{"formula": "Sc₄BCl₆", "sg": "Pbam, no. 55", "xc": "r2SCAN", "calculated VBM–CBM gap [eV]": 0.00}
{"formula": "AlF3", "sg": "Pm-3m", "expt.": "AlF3 (R-3c): band gap 11.0 eV (approximate value)", "xc": "r2SCAN", "calculated VBM–CBM gap [eV]": 8.66}
{"formula": "GaAlSi₂As₂", "sg": "P6₃mc, no. 186", "xc": "TASK", "calculated VBM–CBM gap [eV]": 1.80}
{"formula": "Ba₄AgTa₃O₁₂", "sg": "Im3̄m, no. 229", "xc": "r2SCAN", "calculated VBM–CBM gap [eV]": 1.18}
{"formula": "Cs2RbBiTe3", "sg": "P213", "xc": "HSE06", "calculated VBM–CBM gap [eV]": 2.12}
{"formula": "Sr3YScAs4", "sg": "P21/m", "xc": "r2SCAN", "calculated VBM–CBM gap [eV]": 1.11}
{"formula": "Ba₃In₂Si₄", "sg": "C2/m, no. 12", "xc": "HSE06", "calculated VBM–CBM gap [eV]": 0.00}
{"formula": "Ti₂As", "sg": "Pnma, no. 62", "xc": "MS0", "calculated VBM–CBM gap [eV]": 0.00}
{"formula": "C₂H₁₂CuN₈O₈", "sg": "C2/c, no. 15", "xc": "r²SCAN+rVV10", "calculated VBM–CBM gap [eV]": 1.49}
{"formula": "BaMgAg", "sg": "P4/nmm", "case": "(100) surface, 7.0 Å film", "xc": "r²SCAN+SOC", "calculated VBM–CBM gap [eV]": 0.00}
{"formula": "wurtzite GaP", "expt.": "GaP (P63mc): band gap 2.19 eV (nanostructure, film, 10 K, photoluminescence excitation)", "xc": "r²SCAN+rVV10", "calculated VBM–CBM gap [eV]": 1.73}
{"formula": "NaBC", "sg": "P6̄m2, no. 187", "xc": "HSE06", "calculated VBM–CBM gap [eV]": 0.97}
{"formula": "Tl₃LaNd₂Te₆", "sg": "C2/m, no. 12", "xc": "HSE06", "remark": "4f levels left out", "calculated VBM–CBM gap [eV]": 1.07}
{"formula": "ordered Ba₀.₅Sr₀.₅Pb₂", "sg": "P2₁/m, no. 11", "case": "(2+2) SL", "xc": "PBEsol", "calculated VBM–CBM gap [eV]": 0.00}
{"formula": "LaGdIr2P2O2", "sg": "P4mm", "xc": "r2SCAN", "calculated VBM–CBM gap [eV]": 0.00}
{"formula": "ordered HgSe₀.₂₅Te₀.₇₅", "sg": "Pm, no. 6", "case": "in the unit cell of Cd₄SeTe₃", "xc": "PBEsol+D3", "calculated VBM–CBM gap [eV]": 0.00}
{"formula": "K₂VSe₃", "sg": "P1̄, no. 2", "xc": "HSE06", "calculated VBM–CBM gap [eV]": 2.13}
{"formula": "InGaS₃", "sg": "P6₁, no. 169", "expt.": "band gap 2.73 eV (imaging spectroscopic ellipsometry)", "xc": "PBEsol", "calculated VBM–CBM gap [eV]": 2.05}
{"formula": "Mg4As3", "sg": "I-43d", "xc": "HSE06", "calculated VBM–CBM gap [eV]": 0.00}
{"formula": "c-Hf₃N₄", "expt.": "band gap 1.8 eV (cubic (c-Hf3N4))", "xc": "HSE06+D3", "calculated VBM–CBM gap [eV]": 1.99}
{"formula": "NbRh₂Al", "case": "(110) surface slab, thickness t ≈ 8 Å", "xc": "HSE06", "calculated VBM–CBM gap [eV]": 0.00}
{"formula": "ordered Sn₀.₅Ge₀.₅O", "sg": "Pc, no. 7", "xc": "HLE16", "calculated VBM–CBM gap [eV]": 2.56}
{"formula": "KBi(NO₃)Cl₃", "sg": "P2₁/c, no. 14", "xc": "HSE06", "calculated VBM–CBM gap [eV]": 4.79}
{"formula": "C₃H₅NS₂", "sg": "P1̄, no. 2", "case": "at 3 GPa", "xc": "PBE0", "calculated VBM–CBM gap [eV]": 4.35}